First-principles data

rhombohedral ordered Ba3.5Ca0.5IrO6 (R32)
functional: DFT (r2SCAN)
depth of the other spin channel's band edge below the valence band maximum: 0.15 eV
spin splitting between the conduction band edges: 1.87 eV

triclinic Ba2As2O7 (P-1)
functional: DFT (r2SCAN)
mean atomic volume: 16.6 Å³/atom

CaNi2Sn2 (C2/m)
functional: DFT (r2SCAN)
unscreened Drude plasma energy: 4.63 eV
lowest unscreened intraband plasma energy over electric-field directions: 4.20 eV
first (lowest) plasmon energy: 13.16 eV
quasi-static Q_LSPR (−ε1/ε2) at 633 nm: 0.53
opaque-surface solar absorptance α_sol: 40 %
VLT (10 nm film): 45 %

Rb4LiPa3S8 (R-3m)
functional: r2SCAN+rVV10
density of states at the Fermi level with spin-orbit coupling: 0.69 per eV per atom

cubic Al2LaCu (F-43m)
functional: MACE-MPA-0 (machine-learned potential)
lowest optical phonon frequency at Γ (imaginary shown as negative): 73.89 1/cm

trigonal ordered Hf0.8Zr0.2S1.6Te0.4 (P3m1)
functional: hybrid DFT (HSE06)
electronic density of states near the Fermi level (within about 0.4 eV): 0.188 states/eV per atom

pyrophyllite dehydroxylate (Al2Si4O11), valence-band holes
functional: HSE06 + spin-orbit coupling
remark: The holes are so heavy that they may hop rather than move in bands, which the calculation assumes
Seebeck coefficient at 600 K and a carrier concentration of 1e+18 cm⁻³: 740 μV K⁻¹
Seebeck coefficient at 600 K and a carrier concentration of 1e+19 cm⁻³: 542 μV K⁻¹
Seebeck coefficient at 600 K and a carrier concentration of 1e+20 cm⁻³: 343 μV K⁻¹
Seebeck coefficient at 600 K and a carrier concentration of 1e+21 cm⁻³: 141 μV K⁻¹

trigonal SiC (P3m1), Si-site P, 1b site (1/3, 2/3, 0.6), under the growth conditions most favorable for the defect
functional: r2SCAN with HSE06 band edges
E_form (EF at midgap): -0.10 eV

tetragonal La2CoNi3As4 (P-4m2)
functional: r2SCAN + spin-orbit coupling
orbital magnetic moment of cobalt with spins along c: 0.069 Bohr magnetons
m_orb(Co) for M ∥ a: 0.061 Bohr magnetons

InAl3P4 (P-43m), Mg on Al's site
functional: r2SCAN with HSE06 band edges
remark: further charges may be stable
number of unpaired electrons (q = 0): 1
number of unpaired electrons (q = -1): 0.00

monoclinic MgCoPtSi2 (C2/m), SL with (m, n) = (1, 1)
functional: M11-L
electronic density of states near the Fermi level (within about 0.4 eV): 0.454 states/eV per atom

MnNiSi (P-62m)
functional: DFT (r2SCAN)
electric field gradient Vzz at Mn: -0.73 ×10²¹ V/m²
Mn quadrupolar asymmetry parameter ηQ: 0.64
magnitude of CQ(Mn): 5.82 MHz
Mn NQR frequency ν_NQR (highest line): 1.63 MHz
electric field gradient Vzz at Ni: 0.21 ×10²¹ V/m²
Ni quadrupolar asymmetry parameter ηQ: 0.89

orthorhombic FeCo4Zn (Cmmm)
functional: DFT (r2SCAN)
electric field gradient Vzz at Fe: -1.34 ×10²¹ V/m²
Fe quadrupolar asymmetry parameter ηQ: 0.66
electric field gradient Vzz at Zn: 0.51 ×10²¹ V/m²
Zn quadrupolar asymmetry parameter ηQ: 0.62
magnitude of CQ(Zn): 1.51 MHz
Zn NQR frequency ν_NQR (highest line): 0.424 MHz

SrMgPt2Sn (I-4m2)
functional: DFT (r2SCAN)
bulk modulus: 91 GPa

tetragonal AgZn2BO4 (I-42m)
functional: DFT (r2SCAN)
elastic tensor component C11: 247 GPa
elastic tensor component C12: 159 GPa
elastic tensor component C13: 141 GPa
elastic tensor component C33: 165 GPa
elastic tensor component C44: 59.4 GPa
elastic tensor component C66: 67.5 GPa

triclinic C14H14BrNO (P-1)
functional: r2SCAN+rVV10
electric field gradient Vzz at O: -14.8 ×10²¹ V/m²
O quadrupolar asymmetry parameter ηQ: 0.79
magnitude of CQ(O): 9.14 MHz
O NQR frequency ν_NQR (highest line): 2.50 MHz
electric field gradient Vzz at N: -2.22 ×10²¹ V/m²
N quadrupolar asymmetry parameter ηQ: 0.28

β-Ga2O3 (C2/m), B on Ga's site, site 4i at 0.09 0 0.29, in the growth that favours it most
functional: r2SCAN with HSE06 band edges
defect formation energy ΔHD,q (q = +2, EF = EV): -0.01 eV
defect formation energy ΔHD,q (q = +1, EF = EV): -0.08 eV
defect formation energy ΔHD,q (q = 0, EF = EV): 1.03 eV

cubic AlTa7N8 (Fm-3m)
functional: DFT (r2SCAN)
ε1 at 633 nm: -25
imaginary part of the dielectric constant at a wavelength of 633 nm: 13

cubic ScRh3 (Pm-3m)
functional: hybrid DFT (HSE06)
calculated electronic band gap: 0.00 eV

triclinic ordered KSbS0.5TeSe0.5 (P1)
functional: hybrid DFT (HSE06)
heat of formation: -0.66 eV atom⁻¹

Ge(TeO3)2 (P21/c)
functional: DFT (r2SCAN)
phonon free energy Fph(50 K): 71 meV per atom
phonon free energy Fph(100 K): 69 meV per atom
phonon free energy Fph(200 K): 59 meV per atom
phonon free energy Fph(298 K): 42 meV per atom
phonon free energy Fph(600 K): -45 meV per atom
phonon free energy Fph(1000 K): -215 meV per atom

orthorhombic CaYNi2Si4 (Amm2)
functional: DFT (r2SCAN)
C_abs/V of a small sphere in water (400–700 nm): 16 μm²/μm³
C_abs/V of a small sphere in water (700–1350 nm): 9.6 μm²/μm³

triclinic La2Mo2O9 (P1)
functional: DFT (r2SCAN)
largest linear electro-optic coefficient: 7.41 pm/V
maximum n³r: 72.0 pm/V
highest n³r normalized by the relative permittivity in the field direction: 2.92 pm/V

trigonal CrSnTaO6 (P-31c)
functional: r2SCAN+U
energy separation to the next valence band of the same spin: 0.00 eV

trigonal In2GaSb3 (P3m1), Sb-site Se (site 4 of 6), 1/18 substitution
functional: hybrid DFT (HSE06)
calculated occupied-unoccupied gap: 0.000 eV

orthorhombic Pd4PtIn (Cmmm)
functional: DFT (r2SCAN)
Pd 4d PDOS at EF (states/eV/Pd atom): 0.92
Pt 5d PDOS at EF (states/eV/Pt atom): 1.14
In 5s PDOS at EF (states/eV/In atom): 0.096
In 5p PDOS at EF (states/eV/In atom): 0.16

ilmenite-type ZnSnO3, O-site F
functional: hybrid DFT (HSE06)
transition level ε(+1/0) measured from the VBM: 3.34 eV
transition level ε(+1/0) measured down from the CBM: 0.02 eV

monoclinic C4H8N10O4 (P21/c)
functional: r2SCAN+rVV10
H–N nearest-neighbor distance: 1.01 angstrom
C–O nearest-neighbor distance: 1.23 angstrom
NN N–N separation: 1.27 angstrom
C–N nearest-neighbor distance: 1.32 angstrom

Nd(HCO2)3 (R3m)
functional: DFT (r2SCAN)
remark: without LO-TO splitting
top zone-centre optical mode: 3041 1/cm

(010)-oriented orthorhombic NiSbF surface (Pmmn), top layer NiSbF, then NiSbF
functional: DFT (r2SCAN)
specific surface energy: 0.42 J/m2

rhombohedral La2O3 (R-3c)
functional: DFT (PBEsol)
remark: without LO-TO splitting
top zone-centre optical mode: 509 1/cm
experiment: La2O3 (P-3m1): highest zone-centre phonon = 408 cm⁻¹ (single crystal, Raman spectroscopy)

iron-hafnium-boron metallic glass (57 at.% Fe, 18 at.% Hf and 25 at.% B)
functional: DFT (r2SCAN)
remark: a learned potential made the glass; this method failed its lab check
phononic thermal conductivity kph at 300 K: 0.53 W/(m K)